DFT results

rhombohedral BaAgBe2Cl8 (R-3) was studied in r²SCAN, where its atomic volume equals 22.6 Å^3/atom.
Within MACE-MPA-0 (machine-learned potential), monoclinic HfZrTa4Mo2C6 (Pm) (-0.75% biaxial strain in the (010) plane) is found to have an atomic volume of 12.4 Å^3/atom.
Within r²SCAN, rhombohedral Cr6Re7 (R-3m) is found to have an atomic volume of 13.1 Å^3/atom.
orthorhombic ZrIrAs (Pnma) was studied in r²SCAN, where its atomic volume equals 16.6 Å^3/atom.
Within r²SCAN, La2Rh2Ge (C2/c) is found to have an atomic volume of 21.9 Å^3/atom.
Within r²SCAN, tetragonal RhIr2Pt (P4mm) is found to have an atomic volume of 14.4 Å^3/atom.
In the lab, CaGa2O4 (P21/c) shows a volume of 13.29 Å³/atom (diffraction). CaGa2O4 (Pmmn) (no spin) was studied in r²SCAN, where its atomic volume equals 11.8 Å^3/atom.
Within MACE-MPA-0 (machine-learned potential), orthorhombic Cs2Pt3Se4 (Fmmm) is found to have an atomic volume of 31.3 Å^3/atom.
In the lab, Cu2SnS3 (Cc) at ambient pressure shows a volume of 20.06 Å³/atom (293 K, diffraction). Within LDA, orthorhombic Cu2SnS3 (Imm2) (at 12 GPa) is found to have an atomic volume of 17.0 Å^3/atom.
triclinic Rb2AlGaSe3S (P1) was studied in LAK, where its atomic volume equals 31.5 Å^3/atom.
Within PET-OMat-S (machine-learned potential), Au2Ni2SnBi (Cmcm) is found to have an atomic volume of 18.9 Å^3/atom.
Experiment gives BaMg2Ge2 (I4/mmm) a volume of 24.71 Å³/atom (diffraction). Within GGA-PBEsol, BaMg2Ge2 (I4/mmm) is found to have an atomic volume of 24.2 Å^3/atom.
monoclinic Zn3TeSe2O4 (P21) was studied in r2SCAN+rVV10, where its atomic volume equals 16.0 Å^3/atom.
Within GGA-PBEsol, LaAlF6 (Fm-3m) is found to have an atomic volume of 17.6 Å^3/atom.
Within SevenNet-0 (machine-learned potential), orthorhombic TiVNb2O8 (Immm) is found to have an atomic volume of 11.7 Å^3/atom.
Within r²SCAN, monazite-type CaSeO4 (P21/c) is found to have an atomic volume of 13.1 Å^3/atom.